Computed values

formula	space group	experimental value	functional	result
Mg2LuAs2	P-3m1	-	r²SCAN	lowest ω_opt(Γ) (< 0 if imaginary) 132.9 cm-1; linear CTE α_avg (300 K) 13.04 ppm/°C; Grüneisen constant γ at 300 K 1.569; C_p(300 K) 119.40 J/(mol K); S(298.15 K) 169.15 J/(mol K)
PtSi	P4/nmm	PtSi (Pnma): linear thermal expansion coefficient = 14 10⁻⁶/K (298 K), linear thermal expansion coefficient = 12.9 10⁻⁶/K (along c, from room temperature to about 950 K, by x-ray diffraction, on a powder)	r²SCAN	lowest ω_opt(Γ) (< 0 if imaginary) 98.59 cm-1; linear CTE α_avg (300 K) 10.62 ppm/°C; linear thermal expansion coefficient perpendicular to the c axis at 300 K 13.24 ppm/°C; linear thermal expansion coefficient parallel to the c axis at 300 K 5.372 ppm/°C; Grüneisen constant γ at 300 K 2.342; C_p(300 K) 46.56 J/(mol K)
Ga4As3Bi	P-43m	-	GGA-PBEsol	lowest ω_opt(Γ) (< 0 if imaginary) 52.25 cm-1; linear CTE α_avg (300 K) 6.867 ppm/°C; Grüneisen constant γ at 300 K 0.781; C_p(300 K) 189.36 J/(mol K); S(298.15 K) 290.88 J/(mol K)
InGa2Al2As5	I-4m2	-	PET-OMAD-S (machine-learned potential)	lowest ω_opt(Γ) (< 0 if imaginary) 47.39 cm-1; linear CTE α_avg (300 K) 3.665 ppm/°C; Grüneisen constant γ at 300 K 0.431; C_p(300 K) 230.2 J/(mol K); S(298.15 K) 337.7 J/(mol K)